1. Pd2ZrMg (space group Cmmm, No. 65), +4.5% biaxial strain in the (100) plane, other dimensions held: r2SCAN meta-GGA D(E) averaged from about 0.2 eV below to about 0.2 eV above EF 0.641 states/eV per atom, E_strain 40.56 meV/atom, mean biaxial stress (tension positive) 7.964 GPa
2. M-fergusonite NbLuO4: r2SCAN meta-GGA root mean square displacement (RMSD) of O along the crystallographic a axis at 298 K 0.082 Å, b-axis RMS displacement of O at 298 K 0.080 Å, root mean square atomic displacement (O, ∥ c, 298 K) 0.083 Å
3. ZnRh2Sc4 (space group R-3m, No. 166): r2SCAN meta-GGA interband part of Im ε(ω) at a photon energy of 3 eV 11, interband part of Im ε(ω) at a photon energy of 5 eV 10
4. SnLa2CaO6 (space group R3, No. 146): r2SCAN meta-GGA total (electronic + ionic) dielectric constant 24.9
5. Zn3AuZr (space group P2_1/m, No. 11): r2SCAN meta-GGA g(EF) 0.32 per eV per atom
6. Co3O2F4 (space group P2_1/c, No. 14), at 600 K: r²SCAN+U ω at 50% κph accumulation 88 cm-1, ω at 90% κph accumulation 221 cm-1
7. VNiZnO4 (space group C222_1, No. 20): r²SCAN+U G-modulus 66.6 GPa, Young's modulus (Y) 178 GPa, negative ratio of transverse to axial strain 0.34, density 5.47 g cm⁻³, bulk modulus B 185 GPa, universal anisotropy factor AU 0.48
8. alpha-Mg2GeO4: r2SCAN meta-GGA (remark: without LO-TO splitting) highest-frequency Γ mode without LO–TO splitting 802 cm-1 [experimental value: Mg2GeO4 (Fd-3m): highest zone-centre phonon = 777 cm⁻¹ (powder, Raman)]